When V4N3 (I4/mmm) is calculated with r²SCAN, the mean density of states in a window of roughly ±0.2 eV centred on EF is 0.578 states/eV per atom. We ran PBEsol on Ba3GeAlSn2 (#44) (under uniaxial strain of -4.5% in the [100] direction) and found that its mean density of states in a window of roughly ±0.2 eV centred on EF is 0.533 states/eV per atom, its energy difference ΔE with respect to the unstrained lattice is 14.11 meV per atom and its uniaxial stress (tension positive) is -3.030 GPa. We ran PBEsol on an Ag3PdSc4(110) slab (#123) (t_film = 7.1 Å) and found that its mean density of states in a window of roughly ±0.2 eV centred on EF is 1.067 states/eV per atom. We ran LDA on Cu2Pt5Zr (#139) and found that its mean density of states in a window of roughly ±0.2 eV centred on EF is 0.489 states/eV per atom. When CuSiSO2 (#26) (at a pressure of 2 GPa) is calculated with vdW-DF-C09, the mean density of states in a window of roughly ±0.2 eV centred on EF is 0.440 states/eV per atom. We ran OFR2 on BiTe (#225) (remark: doubtful) and found that its mean density of states in a window of roughly ±0.2 eV centred on EF is 0.812 states/eV per atom. We ran HSE06 on Hf5WZn2 (I4/mmm) and found that its mean density of states in a window of roughly ±0.2 eV centred on EF is 0.608 states/eV per atom. We ran PBEsol on a PdCo3Ti4(11-20) slab (#166) (t_film = 4.2 Å) and found that its mean density of states in a window of roughly ±0.2 eV centred on EF is 0.923 states/eV per atom and its maximum spin magnetic moment on a single atom is 0.000 μ_B. We ran LDA on Al3Cu (#11) and found that its mean density of states in a window of roughly ±0.2 eV centred on EF is 0.328 states/eV per atom. When V2Au (C2/m) (-0.5% biaxial strain in the (100) plane) is calculated with PBEsol, the mean density of states in a window of roughly ±0.2 eV centred on EF is 0.985 states/eV per atom, the energy difference ΔE with respect to the unstrained lattice is 0.580 meV per atom and the half-trace of the in-plane stress tensor (compression negative) is -1.211 GPa. We ran HSE06 on TaPt2Cu (Pmmm) and found that its mean density of states in a window of roughly ±0.2 eV centred on EF is 0.360 states/eV per atom, its ⟨vF⟩ is 7.427 10⁵ m/s, its GH is 102.0 GPa, its modulus of elasticity (Hill average) is 268.4 GPa, its Hill-averaged Poisson ratio is 0.315 and its longitudinal wave speed cL in a polycrystal is 4.619 km s⁻¹. When In3Cu2 (#164) (with the lattice vectors of Pd2In3) is calculated with WC, the mean density of states in a window of roughly ±0.2 eV centred on EF is 0.413 states/eV per atom. When an AlPt2Ti(110) slab (#123) (t_film = 6.0 Å) is calculated with HISS+SOC (remark: doubtful), the mean density of states in a window of roughly ±0.2 eV centred on EF is 0.371 states/eV per atom. When Ni2CoFe (#139) (under biaxial strain of -2.4% in the (001) plane) is calculated with AM05, the mean density of states in a window of roughly ±0.2 eV centred on EF is 0.666 states/eV per atom, the ⟨vF⟩ is 3.442 10⁵ m/s, the spin polarisation near the Fermi level is -48.39 % and the maximum spin magnetic moment on a single atom is 2.653 μ_B. We ran PBEsol on Nb2ScSi2 (#127) and found that its mean density of states in a window of roughly ±0.2 eV centred on EF is 0.458 states/eV per atom, its GH is 120.5 GPa, its modulus of elasticity (Hill average) is 291.8 GPa, its elastic tensor component C11 is 328.4 GPa, its elastic tensor component C12 is 72.18 GPa and its elastic tensor component C13 is 104.3 GPa. We ran HSE06 on Ag4Au5Sb (#156) (at a pressure of 4 GPa) and found that its mean density of states in a window of roughly ±0.2 eV centred on EF is 0.212 states/eV per atom. We ran r²SCAN on V6N (#162) (with the lattice vectors of Ti6N) and found that its mean density of states in a window of roughly ±0.2 eV centred on EF is 1.562 states/eV per atom. When Ge4SiC (#156) is calculated with HSE06, the mean density of states in a window of roughly ±0.2 eV centred on EF is 0.063 states/eV per atom. When BaMg2Au2 (I4/mmm) (+1.5% uniaxial strain along [001], other dimensions held) is calculated with HSE06, the mean density of states in a window of roughly ±0.2 eV centred on EF is 0.368 states/eV per atom. When CuAu3Re (#15) ((100) in-plane biaxial strain of -3%, no out-of-plane cell relaxation) is calculated with PBEsol, the mean density of states in a window of roughly ±0.2 eV centred on EF is 0.927 states/eV per atom, the maximum spin magnetic moment on a single atom is 0.000 μ_B and the half-trace of the in-plane stress tensor (compression negative) is -16.27 GPa. When TlNi2Fe2 (#166) is calculated with TM, the mean density of states in a window of roughly ±0.2 eV centred on EF is 0.951 states/eV per atom, the spin polarisation near the Fermi level is -57.95 % and the maximum spin magnetic moment on a single atom is 2.715 μ_B. We ran LDA on BiZrY (#139) and found that its mean density of states in a window of roughly ±0.2 eV centred on EF is 1.002 states/eV per atom. We ran OFR2 on body-centered cubic Al (at a pressure of 2.5 GPa) and found that its mean density of states in a window of roughly ±0.2 eV centred on EF is 0.402 states/eV per atom and its ⟨vF⟩ is 15.90 10⁵ m/s. We ran revTPSS on MoRuIrO6 (P3m1) (-0.5% biaxial strain in the (0001) plane) and found that its mean density of states in a window of roughly ±0.2 eV centred on EF is 0.276 states/eV per atom, its spin polarisation near the Fermi level is -3.84 % and its maximum spin magnetic moment on a single atom is 1.644 μ_B. We ran BLYP on Pt2Zr (#139) and found that its mean density of states in a window of roughly ±0.2 eV centred on EF is 0.509 states/eV per atom and its ⟨vF⟩ is 3.814 10⁵ m/s. When BaTiP2 (R-3m) (on the lattice of BaZrP2) is calculated with vdW-DF-C09, the mean density of states in a window of roughly ±0.2 eV centred on EF is 0.276 states/eV per atom and the ⟨vF⟩ is 4.658 10⁵ m/s. When U2AsN2 (#164) is calculated with OFR2, the mean density of states in a window of roughly ±0.2 eV centred on EF is 1.024 states/eV per atom, the spin polarisation near the Fermi level is 86.35 % and the maximum spin magnetic moment on a single atom is 1.474 μ_B. Experimentally, it has an ordered moment of 1.6 μB (for U, at 4 K, by neutron diffraction). We ran r²SCAN+rVV10 on Ag2CuIn (P4/mmm) and found that its mean density of states in a window of roughly ±0.2 eV centred on EF is 0.274 states/eV per atom and its ⟨vF⟩ is 12.23 10⁵ m/s. When TiTaN2 (P-3m1) is calculated with LDA+SOC, the mean density of states in a window of roughly ±0.2 eV centred on EF is 0.567 states/eV per atom and the ⟨vF⟩ is 3.421 10⁵ m/s. When BaGeF (#166) is calculated with r²SCAN+D3(BJ), the mean density of states in a window of roughly ±0.2 eV centred on EF is 0.096 states/eV per atom. We ran AM05 on ordered SrRhGe0.5Si0.5 (#99) and found that its mean density of states in a window of roughly ±0.2 eV centred on EF is 0.517 states/eV per atom. We ran optB88-vdW on Sn2YAl (#139) and found that its mean density of states in a window of roughly ±0.2 eV centred on EF is 0.397 states/eV per atom and its ⟨vF⟩ is 7.879 10⁵ m/s.